When unstrained BaF2 (Fm-3m) is measured, the smallest direct gap is 11.0 eV (far-UV reflectance). evGW@r²SCAN gives frankdicksonite (barium fluoride) (under biaxial strain of +1.6% in the (110) plane, other dimensions fixed) a calculated smallest valence-to-conduction band gap at the same k-point of 10.98 eV.
HSE06+D3 predicts that CAtN [R3m, #160] (same cell size and shape as CIN) has a calculated smallest valence-to-conduction band gap at the same k-point of 5.103 eV.
DFT (PBEsol) gives SrPbV2O8 [P-3, #147] a calculated smallest valence-to-conduction band gap at the same k-point of 2.250 eV.
DFT (LDA) predicts that a 2D form of SnS (tin monosulfide) (same cell size and shape as SnSe) has a calculated smallest valence-to-conduction band gap at the same k-point of 1.369 eV.